| Crystal | Symmetry | Case | Method | Average volume per atom [Å3/atom] | experiment |
|---|---|---|---|---|---|
| CsRb<sub>2</sub>MnO<sub>4</sub> | I-42m | under an applied pressure of 1.5 GPa | rMS-RPBEl | 22.5 | - |
| boron orthophosphate | F-43m | - | WC | 13.6 | BPO4 (P3121): volume = 9.48 Å³/atom (diffraction) |
| Y<sub>2</sub>Mn<sub>2</sub>Ga | Cmmm | - | DFT-PBEsol | 19.0 | - |
| Na<sub>3</sub>VOS<sub>3</sub> | Pnma | - | r2SCAN+rVV10 | 20.6 | volume = 21.05 Å³/atom (diffraction) |
| EuPd | Cmcm | - | DFT-PBEsol | 23.4 | - |
| Zr<sub>2</sub>Ir | I4/mcm | - | DFT (r2SCAN) | 20.4 | - |
| RbPdSe | C2/m | - | r2SCAN+rVV10 | 28.5 | - |
| Ti<sub>10</sub>PbSi | C2/m | - | DFT (r2SCAN) | 17.2 | - |
| Ca<sub>2</sub>Zn<sub>4</sub>InGe<sub>3</sub> | P-4m2 | - | DFT (r2SCAN) | 19.8 | - |
| Th<sub>5</sub>Ge<sub>4</sub>As | I4/m | - | DFT (r2SCAN) | 28.1 | - |
| C<sub>5</sub>H<sub>5</sub>NS<sub>3</sub> | P-1 | - | r2SCAN+D3(BJ) | 12.3 | - |
| Hf<sub>2</sub>MnRh | P4/mmm | uniaxial strain ε = +0.8% along [110] | hybrid DFT (HSE06) | 16.4 | - |
| AlGa3S6 | P1 | - | WC | 21.5 | - |
| Ca<sub>3</sub>LaSe<sub>4</sub> | I4/mmm | - | r2SCAN+rVV10 | 26.4 | - |
| Hf2Zr2O | P-3m1 | - | r2SCAN+rVV10 | 18.6 | - |
| Ba<sub>4</sub>RhO<sub>6</sub> | R-3c | - | DFT (r2SCAN) | 17.4 | - |
| Li<sub>4</sub>TiS<sub>4</sub> | I-42m | - | WC | 20.3 | - |
| Mg2Mn3O7 | P-1 | - | r2SCAN+U | 10.6 | - |
| Co<sub>3</sub>Ag<sub>2</sub>Cu | C2/m | - | EAM (force field) | 13.5 | - |
| TaWCo<sub>6</sub> | Pmm2 | +2% (001) biaxial strain | EAM (force field) | 12.4 | - |
| BaSc<sub>2</sub>FeO<sub>6</sub> | R-3 | - | DFT-PBEsol | 13.0 | - |
| BaHfAs<sub>2</sub> | R-3m | - | rev-vdW-DF2 | 26.9 | - |
| ZrTi4Be5 | P4/mmm | - | DFT (r2SCAN) | 13.2 | - |
| TlRbK2Cl4 | P2/m | - | DFT (r2SCAN) | 32.8 | - |